Computed values

Within DFT-r2SCAN, orthorhombic intermetallic NiIr$_6$Ga$_5$ (Immm) is found to have a principal component of the electric field gradient at the nickel site of -4.82 ×10²¹ V/m², an EFG asymmetry parameter η at the Ni site of 0.93, a magnitude of the Ni quadrupole coupling constant of 18.9 MHz and a maximum nickel nuclear quadrupole resonance (NQR) frequency of 10.7 MHz.
Within DFT-r2SCAN, CuMn3Cr8S16 (R3m) is found to have a G-modulus of 33.7 GPa, a Young's modulus of 90.0 GPa, a Poisson ratio (ν) of 0.34, a density ρ of 3.78 g cm⁻³, a bulk modulus of elasticity of 91.8 GPa and an elastic anisotropy index Aᵁ of 0.09.
Within anisotropic Eliashberg theory in PBEsol, with spin-orbit coupling, TaPdPt2 (I4/mmm) is found to have a Tc within anisotropic Migdal-Eliashberg theory (SOC included) of 0.0 K.
trigonal niobium molybdenum arsenide (NbMoAs$_2$) (P3m1) was studied in PET-OMat-S (machine-learned potential) (remark: without LO-TO splitting), where its highest phonon wavenumber at q = 0 (without LO–TO splitting) equals 283 cm-1.
Within DFT-r2SCAN, trigonal BiScTeO$_6$ (P$\bar{3}$1c) (300 K) is found to have a cubic anharmonic force as a percentage of the harmonic force at classical thermal displacements of 14, a Γ$_{4ph}$ as a percentage of Γ$_{total}$ for heat-carrying phonons of 8 and a 100 × κ$_C$/(κ$_P$ + κ$_C$) of 11.
Within r²SCAN+rVV10, LaCuOS(001) deposited on BaHBr(001) is found to have a closest atomic contact across the interface of 2.52 Å.
D022 tantalum trialuminide (-1.5% biaxial strain parallel to (100)) was studied in PBEsol+SOC, where its lowest ω$_{opt}$(Γ) (< 0 if imaginary) equals 170.3 cm-1.
Within DFT-HSE06, Tl2LaYSe4 (P2/m) is found to have a calculated bandgap energy of 1.80 eV.
Within DFT-HSE06, the (100) surface of Rb2KFeF6 (Fm-3m) (ending in half a plane of Rb over F, from the bulk band edges) is found to have a CBM depth below vacuum of 1.39 eV.
Within DFT-r2SCAN, monoclinic molybdenum platinum carbide (Mo$_3$Pt$_3$C) (C2/m) is found to have a density ρ of 15.08 g cm⁻³, an energy above the convex hull of competing phases of 102 meV per atom, a cohesive energy of the solid of 6.14 eV/atom and a DOS(E$_F$) of 0.58 per eV per atom.
tetragonal intermetallic MgCo (P4/mmm) was studied in DFT-PBEsol, where its lowest ω$_{opt}$(Γ) (< 0 if imaginary) equals 256.9 cm-1.
Within DFT-r2SCAN, orthorhombic cobalt palladium selenide (CoPd$_2$Se$_4$) (Imma) is found to have a ħω_p of 2.85 eV, a root-mean-square Fermi velocity of 3.83 ×10⁵ m/s, a ρ$_{0λ}$ product of 24.5 ×10⁻¹⁶ Ω m², a minimum plasma frequency of 2.67 eV, a largest intraband plasma frequency of 3.08 eV and a resistivity scaling figure of merit ρλ for the best axis of 22.1 ×10⁻¹⁶ Ω m².
Within DFT-r2SCAN, triclinic platinum pyrophosphate (PtP$_2$O$_7$) (P$\bar{1}$) (remark: without LO-TO splitting) is found to have a highest phonon wavenumber at q = 0 (without LO–TO splitting) of 1209 cm-1.
Within DFT-r2SCAN, rhombohedral La$_2$ON (R$\bar{3}$m) is found to have an unscreened free-carrier plasma energy ħω_p of 5.23 eV, an energy of the lowest-lying plasmon of 2.12 eV, an extent of the optically clear region above the plasmon energy of 0.75 eV, a −Re(ε)/Im(ε) at a wavelength of 633 nm of 3.0, a solar absorptance of an opaque sample of 38 % and a VLT (10 nm film) of 95 %.
Within HSE06 with spin–orbit coupling, conduction-band electrons in kieserite (MgSO$_4$·H$_2$O) is found to have a Seebeck coefficient S at T = 900 K and doping concentration 1e+18 cm⁻³ of -548 μV/K, a Seebeck coefficient S at T = 900 K and doping concentration 1e+19 cm⁻³ of -352 μV/K and a Seebeck coefficient S at T = 900 K and doping concentration 1e+20 cm⁻³ of -167 μV/K.
aluminum antimonide (AlSb) (+0.75% biaxial strain parallel to (110)) was studied in DFT-r2SCAN (remark: without LO-TO splitting), where its highest phonon wavenumber at q = 0 (without LO–TO splitting) equals 312 cm-1. In experiments on unstrained AlSb (F-43m), the highest zone-centre phonon is 319 cm⁻¹ (infrared reststrahlen reflectivity).